Simulation summary

At the r²SCAN level, YMg3Pt (P21/m, no. 11) shows a permittivity at 633 nm (ε1) of -9.9 and a permittivity at 633 nm (ε2) of 18. At the r2SCAN+rVV10 level, La4Bi2N2S (C2/m, no. 12) shows a formation energy of -1.6 eV/atom. According to PET-MAD-S 1.6 (machine-learned potential), InAl2PAs2 (I-4m2, no. 119) has a lowest optical phonon at the zone centre (negative if imaginary) of 70.54 cm⁻¹, a mean lattice thermal conductivity at 300 K of 21.59 W/(m K), a lattice thermal conductivity across the c axis at 300 K of 25.08 W/(m K) and a mean lattice thermal conductivity at 300 K with a single isotope of each element of 21.63 W/(m K). At the r²SCAN level, ordered In0.5Al0.5N(100) surface (Pna21, no. 33) (8.6 Å thick film) shows a surface energy of 1.8 J/m2. According to r2SCAN with HSE06 band edges, C incorporated on the O sublattice in monoclinic yttria (at (0, 0, 0) on Wyckoff site 2a, growth optimized to form this defect) has a formation energy with Fermi level in mid gap of 3.03 eV. According to r2SCAN+rVV10, glassy Hf–La–Al–O–N (27.6 at.% Hf, 8.9 at.% La, 2.3 at.% Al, 39.1 at.% O and 22 at.% N) (remark: a learned potential made the glass) has an electronic dielectric constant of 5.26 and a static dielectric constant of 23.8. According to r²SCAN, LaZrSn (P4/nmm, no. 129) has a magnetic moment of 0.1 μB/atom. At the r2SCAN+rVV10 level, Na4Y3SbTe8 (R-3m, no. 166) shows a mean Bader basin volume (Na) of 10.1 Å³, a mean Bader basin volume (Y) of 16.4 Å³, a mean Bader basin volume (Sb) of 24.5 Å³ and a mean Bader basin volume (Te) of 48.0 Å³. At the HISS level, Cu2Bi2O2SSe (P4mm, no. 99) shows an electron effective mass of 0.32 m_e. At the r²SCAN level, La2Ni3Ru (R-3m, no. 166) shows an interband ε2 (3 eV) of 20 and an interband ε2 (5 eV) of 9.1. At the rev-vdW-DF2 level, Br incorporated on the Se sublattice (next to 1 In and 2 Sb) in Ba2InSbSe5 (P21, no. 4) (substituted fraction x = 1/20) (remark: doubtful: it includes the strain energy of another functional's geometry) shows a substitution energy of -0.3 eV. At the r²SCAN level, Ba2CaO3 (P-3m1, no. 164) shows an electron Frohlich coupling of 2.76, an electron polaron binding of 157 meV, an electron polaron mass of 1.0 m_e, a hole Frohlich coupling of 6.00 and a mean longitudinal polar phonon of 55 meV. According to r2SCAN+rVV10, Cs3Na2InI6 (C2/m) has a quadrupole coupling size (In) of 32.0 MHz and a highest NQR line (In) of 5.30 MHz. According to r2SCAN+U, SrFe2O4 (P21/m, no. 11) has a field gradient Vzz (Sr) of -3.77 ×10²¹ V/m², a field gradient's asymmetry (Sr) of 0.47, a quadrupole coupling size (Sr) of 27.8 MHz and a highest NQR line (Sr) of 4.55 MHz. According to HSE06, MgFe2O4 (Imma) has a highest phonon at Γ with LO-TO splitting of 737 cm⁻¹. At the RS-DDH level, In substituting for S (site 1 of 3) in HfS3 (P21/m) (4.17% In) shows a largest spin moment on one atom of 0.090 μB. At the r2SCAN+U level, a (10-2) slab of manganous phosphate (Mn3(PO4)2) (P21/c, no. 14) shows a surface energy of 0.6 J/m2. At the PBE level, zirconium orthosilicate (ZrSiO4) (I41/amd, no. 141) shows an elastic constant C33 of 440 GPa, an elastic constant C44 of 99.5 GPa and an elastic constant C66 of 46.8 GPa. Experiment gives ZrSiO4 (I41/amd) a C33 of 500.4 GPa (zircon, 293 K, resonant ultrasound spectroscopy), a C44 of 113.3 GPa (zircon) and a C66 of 48.5 GPa (zircon, single crystal, set iii of three). At the r²SCAN level, Zr2TaC2(11-1) surface (C2/c, no. 15) shows a work function of 3.5 eV. According to r²SCAN, BaMg4Pd (Pmma) has a reflectance (450 nm) of 63 %, a reflectance (550 nm) of 64 %, a reflectance (633 nm) of 65 % and a reflectance (650 nm) of 65 %. At the r²SCAN level, Mg3TaNb2Pt6 (Cmmm, no. 65) shows a computed band gap of 0.0 eV. At the r²SCAN level, CuAu2F12 (C2/c) shows a sizes of spin moments (with spin-orbit coupling, Cu) of 0.78 μB and a net spin moment (with spin-orbit coupling) of 1.00 μB per formula unit. According to r2SCAN+DMFT at 600 K with a fixed double counting, paramagnetic, Fe2Co (I4/mmm) has a paramagnet's gap by DMFT of 0.0 eV, a largest instantaneous local moment along one axis by DMFT of 2.48 μB and a paramagnet's largest lasting local moment along one axis by DMFT of 2.05 μB. According to r²SCAN, ScPtIn2 (Cmcm, no. 63) has a resistivity times mean free path along worst axis of 21.9 ×10⁻¹⁶ Ω m².